{"compound": "HfCu2Zn", "space_group": "#225", "method": "PET-OMAD-S (machine-learned potential)", "lowest zone-center optical phonon frequency (negative if imaginary) [cm^-1]": 140.6, "directionally averaged linear coefficient of thermal expansion (CTE) at 300 K [×10⁻⁶ K⁻¹]": 14.36, "Grüneisen constant γ at 300 K": 2.037, "heat capacity Cp at 300 K [J/(mol K)]": 98.24, "entropy (298.15 K) [J/(mol K)]": 151.88}
{"compound": "CaPd2P2", "space_group": "#123", "experiment": "CaPd2P2 (I4/mmm): Sommerfeld coefficient 6.2 mJ/(mol K²) (by low-temperature heat capacity, on a single crystal)", "method": "PBEsol+DMFT", "linear specific heat coefficient γ [mJ/(mol K²)]": 3.590}
{"compound": "RuAl2", "space_group": "#62", "experiment": "RuAl2 (orthorhombic TiSi2 type, Fddd): heat capacity 62.01 J/(mol K) (ceramic, 300 K, laser flash)", "method": "PBEsol", "lowest zone-center optical phonon frequency (negative if imaginary) [cm^-1]": 85.37, "directionally averaged linear coefficient of thermal expansion (CTE) at 300 K [×10⁻⁶ K⁻¹]": 9.531, "Grüneisen constant γ at 300 K": 1.866, "heat capacity Cp at 300 K [J/(mol K)]": 67.35, "entropy (298.15 K) [J/(mol K)]": 72.84}
{"compound": "Au3In with Ga on 2 of 6 In sites", "method": "r2SCAN", "relative formation volume ΔVf/V_elements [%]": -5.30, "formation enthalpy [eV/atom]": -0.111, "energy above the convex hull of competing phases [eV/atom]": 0.021}
{"compound": "NbVPt14", "space_group": "#123", "method": "r2SCAN", "E_hull [meV per atom]": 34, "cohesive energy [eV atom⁻¹]": 6.02, "DOS at EF [per eV per atom]": 0.95, "bare Sommerfeld coefficient [mJ/(mol K²)]": 35.8, "crystallographic density Dx [g/cm^3]": 19.57, "formation energy with SOC [eV atom⁻¹]": -0.334}
{"compound": "KGaSnTe3", "space_group": "Cmcm", "method": "r2SCAN+rVV10", "E_hull [meV per atom]": 33, "cohesive energy [eV atom⁻¹]": 3.11, "DOS at EF [per eV per atom]": 0.05, "bare Sommerfeld coefficient [mJ/(mol K²)]": 0.78, "crystallographic density Dx [g/cm^3]": 5.06, "formation energy with SOC [eV atom⁻¹]": -0.611}
{"compound": "Sr3Mn2Cu2P4", "space_group": "#164", "method": "r2SCAN", "E_hull [meV per atom]": 8, "cohesive energy [eV atom⁻¹]": 3.98, "DOS at EF [per eV per atom]": 0.05, "bare Sommerfeld coefficient [mJ/(mol K²)]": 1.3, "crystallographic density Dx [g/cm^3]": 4.51}
{"compound": "CaGaBi2", "space_group": "P4/nmm", "method": "r2SCAN+rVV10", "E_hull [meV per atom]": 106, "cohesive energy [eV atom⁻¹]": 2.98, "DOS at EF [per eV per atom]": 0.34, "bare Sommerfeld coefficient [mJ/(mol K²)]": 3.20, "crystallographic density Dx [g/cm^3]": 7.89, "formation energy with SOC [eV atom⁻¹]": -0.368}
{"compound": "Mg3PtIn", "space_group": "#59", "method": "r2SCAN", "E_hull [meV per atom]": 50, "cohesive energy [eV atom⁻¹]": 3.12, "DOS at EF [per eV per atom]": 0.33, "bare Sommerfeld coefficient [mJ/(mol K²)]": 3.90, "crystallographic density Dx [g/cm^3]": 6.23, "formation energy with SOC [eV atom⁻¹]": -0.468}
{"compound": "Ca5InAl2", "space_group": "#140", "method": "r2SCAN", "E_hull [meV per atom]": 25, "cohesive energy [eV atom⁻¹]": 2.82, "DOS at EF [per eV per atom]": 0.56, "bare Sommerfeld coefficient [mJ/(mol K²)]": 10.56, "crystallographic density Dx [g/cm^3]": 2.42}
{"compound": "ZrNbTiGe2", "space_group": "#65", "method": "PBEsol+DMFT", "linear specific heat coefficient γ [mJ/(mol K²)]": 7.775}
{"compound": "Ca2Pd5Ga5", "space_group": "#47", "method": "r2SCAN", "E_hull [meV per atom]": 55, "cohesive energy [eV atom⁻¹]": 3.95, "DOS at EF [per eV per atom]": 0.37, "bare Sommerfeld coefficient [mJ/(mol K²)]": 10.4, "crystallographic density Dx [g/cm^3]": 7.49}
{"compound": "ZrPt9Sb2", "space_group": "#123", "method": "r2SCAN", "E_hull [meV per atom]": 102, "cohesive energy [eV atom⁻¹]": 5.61, "DOS at EF [per eV per atom]": 0.57, "bare Sommerfeld coefficient [mJ/(mol K²)]": 16.1, "crystallographic density Dx [g/cm^3]": 17.2, "formation energy with SOC [eV atom⁻¹]": -0.411}
{"compound": "NiPtAl2O8", "space_group": "Pmmm", "method": "PBEsol+DMFT", "linear specific heat coefficient γ [mJ/(mol K²)]": 14.06}
{"compound": "MgSi2B2O8", "space_group": "#2", "method": "r2SCAN+rVV10, harmonic", "band-edge frequency ratio f_upper/f_lower of the first phononic bandgap calculated with r2SCAN (1 if no gap exists)": 1.02, "r2SCAN ZPE [meV per atom]": 109.7, "r²SCAN-calculated S_vib at 298 K [J/(mol K)]": 133}
{"compound": "tantalum (Ta)", "space_group": "#113", "experiment": "Ta (Im-3m): cohesive energy 185 kcal/mol (heat of atomization), Sommerfeld coefficient 6.15 mJ/(mol K²), density 16600 kg/m³ (at STP)", "method": "r2SCAN", "E_hull [meV per atom]": 0.0, "cohesive energy [eV atom⁻¹]": 7.97, "DOS at EF [per eV per atom]": 0.69, "bare Sommerfeld coefficient [mJ/(mol K²)]": 1.64, "crystallographic density Dx [g/cm^3]": 16.3, "formation energy with SOC [eV atom⁻¹]": -0.013}
{"compound": "ZnC4O4·2H2O", "space_group": "#15", "method": "r2SCAN", "CV,m at 50 K [J/(mol K)]": 40, "CV,m at 100 K [J/(mol K)]": 96, "CV,m at 200 K [J/(mol K)]": 160, "CV,m at 298 K [J/(mol K)]": 202, "CV,m at 600 K [J/(mol K)]": 273, "CV,m at 1000 K [J/(mol K)]": 315}
{"compound": "amorphous 55.6ZnO·33.3GeO2·11.1In2O3", "method": "r2SCAN+rVV10", "remark": "a learned potential made the glass", "vibrational entropy at 300 K [k_B per atom]": 2.62, "zero-point vibrational energy (ZPVE) [meV per atom]": 65.9}
{"compound": "Mn5Ge2", "space_group": "#72", "method": "r2SCAN", "E_hull [meV per atom]": 0.0, "cohesive energy [eV atom⁻¹]": 3.58, "DOS at EF [per eV per atom]": 0.62, "bare Sommerfeld coefficient [mJ/(mol K²)]": 10.29, "crystallographic density Dx [g/cm^3]": 6.84}
{"compound": "Ti3Zn2In2", "space_group": "Cmmm", "method": "r2SCAN", "E_hull [meV per atom]": 24, "cohesive energy [eV atom⁻¹]": 3.37, "DOS at EF [per eV per atom]": 0.47, "bare Sommerfeld coefficient [mJ/(mol K²)]": 7.77, "crystallographic density Dx [g/cm^3]": 6.89}
{"compound": "NbTaC", "space_group": "#11", "method": "PBEsol+DMFT", "linear specific heat coefficient γ [mJ/(mol K²)]": 1.809}
{"compound": "Cu3NiSe2S2", "space_group": "#35", "method": "PBEsol+DMFT", "linear specific heat coefficient γ [mJ/(mol K²)]": 15.384}
{"compound": "GdYV2O8", "space_group": "#119", "method": "r2SCAN", "CV,m at 50 K [J/(mol K)]": 35, "CV,m at 100 K [J/(mol K)]": 102, "CV,m at 200 K [J/(mol K)]": 181, "CV,m at 298 K [J/(mol K)]": 222, "CV,m at 600 K [J/(mol K)]": 272, "CV,m at 1000 K [J/(mol K)]": 288}
{"compound": "NiPt", "space_group": "#2", "experiment": "NiPt (P4/mmm): formation enthalpy -19 kJ/mol, or -0.096 eV/atom (298 K, calorimetry); Pt0.5Ni0.5 (alloy, disordered fcc, Fm-3m): Sommerfeld coefficient 12.81 mJ/(mol K²) (polycrystal, disordered, low-temperature specific heat)", "method": "r2SCAN", "E_hull [meV per atom]": 43, "cohesive energy [eV atom⁻¹]": 5.26, "DOS at EF [per eV per atom]": 0.89, "bare Sommerfeld coefficient [mJ/(mol K²)]": 4.20, "crystallographic density Dx [g/cm^3]": 15.9, "formation energy with SOC [eV atom⁻¹]": -0.082}